DFT results

1. orthorhombic CdBe₃S₃Se (#25), -3% uniaxial strain along [100]: LDA lowest optical phonon at the zone centre (negative if imaginary) 67.75 cm⁻¹
2. Zr2MoAu (Fm-3m): HSE06 lowest optical phonon at the zone centre (negative if imaginary) 127.3 cm⁻¹
3. rhombohedral ordered Al₀.₆Ga₀.₄As (#160): PBEsol lowest optical phonon at the zone centre (negative if imaginary) 43.71 cm⁻¹
4. rhombohedral Zn₃Si₅ (#166): MACE-MPA-0 (machine-learned potential) lowest optical phonon at the zone centre (negative if imaginary) -112.0 cm⁻¹
5. rhombohedral Cs₃Au₃P₂ (#166), +2.25% uniaxial strain along [11-20]: rev-vdW-DF2 lowest optical phonon at the zone centre (negative if imaginary) 33.47 cm⁻¹
6. orthorhombic FrAuS (#63): PBEsol lowest optical phonon at the zone centre (negative if imaginary) 23.32 cm⁻¹
7. monoclinic strontium pernitride (#15): PET-MAD-S 1.6 (machine-learned potential) lowest optical phonon at the zone centre (negative if imaginary) 103.3 cm⁻¹
8. K3H2F (I4/mmm): SevenNet-0 (machine-learned potential) lowest optical phonon at the zone centre (negative if imaginary) 69.70 cm⁻¹
9. orthorhombic NbVPd₈ (#65): r2SCAN lowest optical phonon at the zone centre (negative if imaginary) 82.63 cm⁻¹
10. monoclinic Ta₃Mo₂WB₆ (#5): r2SCAN lowest optical phonon at the zone centre (negative if imaginary) 151.8 cm⁻¹
11. triclinic C₂INO (#2), at 8 GPa: rVV10 lowest optical phonon at the zone centre (negative if imaginary) 53.62 cm⁻¹
12. L12 TaCo3 (Pm-3m), +1.5% biaxial strain in the (001) plane, other dimensions held: r2SCAN lowest optical phonon at the zone centre (negative if imaginary) 165.7 cm⁻¹
13. trigonal AgTlGeF₆ (#149): BLYP lowest optical phonon at the zone centre (negative if imaginary) 25.00 cm⁻¹
14. monoclinic Ca₂Pb₃O₈ (#12): r2SCAN lowest optical phonon at the zone centre (negative if imaginary) 73.99 cm⁻¹, mean electronic relative permittivity 4.246, long-wavelength refractive index (mean over directions) 2.061
15. tetragonal lanthanum orthotantalate (#88): r2SCAN lowest optical phonon at the zone centre (negative if imaginary) 65.95 cm⁻¹, mean electronic relative permittivity 4.150, long-wavelength refractive index (mean over directions) 2.037, birefringence (extraordinary less ordinary index) -0.035; vs experimental value: LaTaO4 (monoclinic P21/c): electronic permittivity 4.63 (ceramic, 300 K, infrared reflectivity fit)
16. tetragonal FeCu₂Al₄ (#139): PBEsol lowest optical phonon at the zone centre (negative if imaginary) 118.2 cm⁻¹
17. rhombohedral TlHCl₂ (#166): BEEF-vdW lowest optical phonon at the zone centre (negative if imaginary) -153.2 cm⁻¹
18. Cs2SeCl4Br2 (I4/mmm): r2SCAN lowest optical phonon at the zone centre (negative if imaginary) 41.20 cm⁻¹, mean electronic relative permittivity 3.465, long-wavelength refractive index (mean over directions) 1.861, birefringence (extraordinary less ordinary index) 0.104
19. trigonal MgTlO₆Br (#149): PBEsol lowest optical phonon at the zone centre (negative if imaginary) 71.86 cm⁻¹
20. cubic barium fluorotitanate (#225): PET-MAD-S 1.6 (machine-learned potential) lowest optical phonon at the zone centre (negative if imaginary) -54.37 cm⁻¹
21. rhombohedral Pb₂SeBr₂ (#166): rVV10 lowest optical phonon at the zone centre (negative if imaginary) 39.61 cm⁻¹
22. tetragonal BeCd₃Se₄ (#121): PET-OMAD-S (machine-learned potential) lowest optical phonon at the zone centre (negative if imaginary) 51.93 cm⁻¹, mean lattice thermal conductivity at 300 K 5.167 W/(m K), lattice thermal conductivity across the c axis at 300 K 5.388 W/(m K), lattice thermal conductivity along the c axis at 300 K 4.723 W/(m K), mean lattice thermal conductivity at 300 K with a single isotope of each element 5.301 W/(m K)
23. TaNbPd2 (P4mm), on the lattice of TaVPd2: r2SCAN lowest optical phonon at the zone centre (negative if imaginary) 147.8 cm⁻¹
24. monoclinic LuScIn₄S₈ (#12), -3% biaxial strain in the (010) plane, other dimensions held: PBEsol lowest optical phonon at the zone centre (negative if imaginary) 41.82 cm⁻¹
25. PbGe5P6 (Cm): r²SCAN+D3(BJ) lowest optical phonon at the zone centre (negative if imaginary) 54.71 cm⁻¹
26. RuCd2 (P4/mmm): LDA lowest optical phonon at the zone centre (negative if imaginary) 65.85 cm⁻¹
27. tetragonal NaMg₂AlS₄ (#121), +1.2% biaxial strain in the (100) plane: r2SCAN lowest optical phonon at the zone centre (negative if imaginary) 115.4 cm⁻¹, mean electronic relative permittivity 3.724, long-wavelength refractive index (mean over directions) 1.930
28. hexagonal YAu (#194): HSE06 lowest optical phonon at the zone centre (negative if imaginary) 70.83 cm⁻¹
29. cubic Ru₂AlSi (#225), +0.5% uniaxial strain along [110]: PBEsol lowest optical phonon at the zone centre (negative if imaginary) 190.4 cm⁻¹
30. orthorhombic KNa₂P (#59), +1.5% biaxial strain in the (001) plane: WC lowest optical phonon at the zone centre (negative if imaginary) 36.17 cm⁻¹
31. trigonal Bi₄Sb₂S₃ (#164): r²SCAN+D3(BJ) lowest optical phonon at the zone centre (negative if imaginary) -51.02 cm⁻¹
32. monoclinic ordered In₀.₅Ga₀.₅As (#8), +1.5% biaxial strain in the (001) plane: MACE-MPA-0 (machine-learned potential) lowest optical phonon at the zone centre (negative if imaginary) 48.36 cm⁻¹